Calculated properties

crystal	symmetry	method	remark	result	measured
Au2BaSiSe3S	P1	r2SCAN+rVV10	-	bandgap pressure coefficient αP -159 meV/GPa; calculated band-gap deformation potential dE_g/d ln V 5.30 eV; calculated V(∂Eg^dir/∂V) 5.76 eV; bulk modulus under hydrostatic loading 33.3 GPa	-
ZnSn(SO4)2	R-3	r²SCAN	-	bandgap pressure coefficient αP 95.4 meV/GPa; calculated band-gap deformation potential dE_g/d ln V -6.57 eV; calculated V(∂Eg^dir/∂V) -9.26 eV; bulk modulus under hydrostatic loading 68.9 GPa	-
CuOHF	P2_1/c	r2SCAN+rVV10	-	bandgap pressure coefficient αP 5.0 meV/GPa; calculated band-gap deformation potential dE_g/d ln V -0.42 eV; calculated V(∂Eg^dir/∂V) -0.15 eV; fractional change in magnetic moment per fractional change in volume 0.15; bulk modulus under hydrostatic loading 82.5 GPa	-
GaNa5Ge2	P2_1/m	r²SCAN	-	bandgap pressure coefficient αP 106 meV/GPa; calculated band-gap deformation potential dE_g/d ln V -2.26 eV; calculated V(∂Eg^dir/∂V) -0.03 eV; bulk modulus under hydrostatic loading 21.4 GPa	-
CaP2O6	Cc	r²SCAN	-	bandgap pressure coefficient αP 60.8 meV/GPa; calculated band-gap deformation potential dE_g/d ln V -3.74 eV; calculated V(∂Eg^dir/∂V) -3.80 eV; bulk modulus under hydrostatic loading 61.6 GPa	-
WZr3Ca3N8	R-3m	r²SCAN	-	bandgap pressure coefficient αP -6.5 meV/GPa; calculated band-gap deformation potential dE_g/d ln V 1.08 eV; calculated V(∂Eg^dir/∂V) 1.08 eV; bulk modulus under hydrostatic loading 166 GPa	-
BaCoPO4F	P2_12_12_1	r2SCAN+U	-	bandgap pressure coefficient αP -5.7 meV/GPa; calculated band-gap deformation potential dE_g/d ln V 0.44 eV; calculated V(∂Eg^dir/∂V) 0.29 eV; fractional change in magnetic moment per fractional change in volume 0.03; bulk modulus under hydrostatic loading 76.1 GPa	-
AgSrF4	I4/mcm	r²SCAN	-	bandgap pressure coefficient αP 5.6 meV/GPa; calculated band-gap deformation potential dE_g/d ln V -0.38 eV; calculated V(∂Eg^dir/∂V) -0.40 eV; fractional change in magnetic moment per fractional change in volume 0.06; bulk modulus under hydrostatic loading 66.9 GPa	-
C12H16CuN4O4	P21/c	r2SCAN+rVV10	-	bandgap pressure coefficient αP -30.7 meV/GPa; calculated band-gap deformation potential dE_g/d ln V 0.53 eV; calculated V(∂Eg^dir/∂V) 0.54 eV; bulk modulus under hydrostatic loading 17.3 GPa	-
BiSbTe3	R3m	r2SCAN+rVV10	-	bandgap pressure coefficient αP -136 meV/GPa; calculated band-gap deformation potential dE_g/d ln V 3.80 eV; calculated V(∂Eg^dir/∂V) 3.80 eV; bulk modulus under hydrostatic loading 27.9 GPa	-
CdC2O4·3H2O	P-1	r2SCAN+rVV10	-	bandgap pressure coefficient αP -36.4 meV/GPa; calculated band-gap deformation potential dE_g/d ln V 1.05 eV; bulk modulus under hydrostatic loading 28.9 GPa	-
MnVO3	P-1	r2SCAN+U	-	bandgap pressure coefficient αP -11.6 meV/GPa; calculated band-gap deformation potential dE_g/d ln V 1.90 eV; calculated V(∂Eg^dir/∂V) 2.03 eV; fractional change in magnetic moment per fractional change in volume 0.19; bulk modulus under hydrostatic loading 163 GPa	-
Pb2TiO7Se2ClF	P2_1	r²SCAN	-	bandgap pressure coefficient αP -32.7 meV/GPa; calculated band-gap deformation potential dE_g/d ln V 1.32 eV; calculated V(∂Eg^dir/∂V) 1.02 eV; bulk modulus under hydrostatic loading 40.3 GPa	-
AlCuSrS3	P2_1/m	r²SCAN	-	bandgap pressure coefficient αP -4.4 meV/GPa; calculated band-gap deformation potential dE_g/d ln V 0.29 eV; calculated V(∂Eg^dir/∂V) 0.29 eV; bulk modulus under hydrostatic loading 64.6 GPa	-
Cu2BiKF8	I422	r²SCAN	-	bandgap pressure coefficient αP 7.3 meV/GPa; calculated band-gap deformation potential dE_g/d ln V -0.46 eV; calculated V(∂Eg^dir/∂V) -0.46 eV; fractional change in magnetic moment per fractional change in volume 0.00; bulk modulus under hydrostatic loading 62.1 GPa	-
RbPO3	P21/c	r²SCAN	-	bandgap pressure coefficient αP 118 meV/GPa; calculated band-gap deformation potential dE_g/d ln V -3.10 eV; calculated V(∂Eg^dir/∂V) -3.24 eV; bulk modulus under hydrostatic loading 26.2 GPa	-
C5H12Br3Cu2N	P-1	r2SCAN+rVV10	-	bandgap pressure coefficient αP 97.0 meV/GPa; calculated band-gap deformation potential dE_g/d ln V -1.45 eV; calculated V(∂Eg^dir/∂V) -1.45 eV; bulk modulus under hydrostatic loading 14.9 GPa	-
CaMg2Al6O12	P-6	r²SCAN	-	bandgap pressure coefficient αP 17.2 meV/GPa; calculated band-gap deformation potential dE_g/d ln V -3.73 eV; calculated V(∂Eg^dir/∂V) -3.62 eV; bulk modulus under hydrostatic loading 217 GPa	-
Cs2HAsO4·2H2O	P2_1/c	r²SCAN	-	bandgap pressure coefficient αP 150 meV/GPa; calculated band-gap deformation potential dE_g/d ln V -3.70 eV; calculated V(∂Eg^dir/∂V) -3.85 eV; bulk modulus under hydrostatic loading 24.7 GPa	-
TiV3P6O24	R3	r2SCAN+U	-	bandgap pressure coefficient αP 5.3 meV/GPa; calculated band-gap deformation potential dE_g/d ln V -0.33 eV; calculated V(∂Eg^dir/∂V) -0.30 eV; bulk modulus under hydrostatic loading 62.5 GPa	-
Cs2Ca2P6O18·2H2O	P21/c	r²SCAN	-	bandgap pressure coefficient αP 101 meV/GPa; calculated band-gap deformation potential dE_g/d ln V -3.22 eV; calculated V(∂Eg^dir/∂V) -3.45 eV; bulk modulus under hydrostatic loading 31.7 GPa	-
K2Al2O3F2	C2/m	r²SCAN	-	bandgap pressure coefficient αP 102 meV/GPa; calculated band-gap deformation potential dE_g/d ln V -4.61 eV; calculated V(∂Eg^dir/∂V) -4.61 eV; bulk modulus under hydrostatic loading 45.2 GPa	-
Ce2Ge3O9	P-1	r2SCAN+U	-	bandgap pressure coefficient αP -9.3 meV/GPa; calculated band-gap deformation potential dE_g/d ln V 1.34 eV; calculated V(∂Eg^dir/∂V) 1.39 eV; fractional change in magnetic moment per fractional change in volume 0.06; bulk modulus under hydrostatic loading 144 GPa	-
Mn3Rb2Se4	Ibam	r2SCAN+rVV10	-	bandgap pressure coefficient αP -56.3 meV/GPa; calculated band-gap deformation potential dE_g/d ln V 1.57 eV; calculated V(∂Eg^dir/∂V) 2.08 eV; fractional change in magnetic moment per fractional change in volume 0.17; bulk modulus under hydrostatic loading 27.9 GPa	-
Bi2S3O12	C2/c	r²SCAN	-	bandgap pressure coefficient αP 23.4 meV/GPa; calculated band-gap deformation potential dE_g/d ln V -0.88 eV; bulk modulus under hydrostatic loading 37.8 GPa	-
AgC2S2O6F6	P-1	r2SCAN+rVV10	-	bandgap pressure coefficient αP -12.7 meV/GPa; calculated band-gap deformation potential dE_g/d ln V 0.21 eV; calculated V(∂Eg^dir/∂V) 0.03 eV; fractional change in magnetic moment per fractional change in volume -0.08; bulk modulus under hydrostatic loading 16.8 GPa	-
MgIn2O4	P4122	r²SCAN	-	bandgap pressure coefficient αP 29.6 meV/GPa; calculated band-gap deformation potential dE_g/d ln V -4.60 eV; calculated V(∂Eg^dir/∂V) -4.51 eV; bulk modulus under hydrostatic loading 156 GPa	-
MgCuYTe3	P2_1/m	r2SCAN+rVV10	-	bandgap pressure coefficient αP -34.2 meV/GPa; calculated band-gap deformation potential dE_g/d ln V 1.51 eV; calculated V(∂Eg^dir/∂V) 1.13 eV; bulk modulus under hydrostatic loading 44.1 GPa	-
scheelite VErO4	-	r²SCAN	4f levels left out	bandgap pressure coefficient αP 4.4 meV/GPa; calculated band-gap deformation potential dE_g/d ln V -0.72 eV; calculated V(∂Eg^dir/∂V) -0.72 eV; bulk modulus under hydrostatic loading 165 GPa	bulk modulus = 158 GPa (high-pressure powder XRD in methanol-ethanol)
AlAgTe2	Pmn2_1	r2SCAN+rVV10	-	bandgap pressure coefficient αP 68.1 meV/GPa; calculated band-gap deformation potential dE_g/d ln V -3.03 eV; calculated V(∂Eg^dir/∂V) -3.07 eV; bulk modulus under hydrostatic loading 44.5 GPa	-
C16H12K2O6	P21/c	r2SCAN+rVV10	-	bandgap pressure coefficient αP -109 meV/GPa; calculated band-gap deformation potential dE_g/d ln V 1.94 eV; calculated V(∂Eg^dir/∂V) 2.00 eV; bulk modulus under hydrostatic loading 17.8 GPa	-
MoSr2O4	Pbca	r2SCAN+U	-	bandgap pressure coefficient αP -23.8 meV/GPa; calculated band-gap deformation potential dE_g/d ln V 3.17 eV; calculated V(∂Eg^dir/∂V) 2.24 eV; fractional change in magnetic moment per fractional change in volume 0.47; bulk modulus under hydrostatic loading 133 GPa	-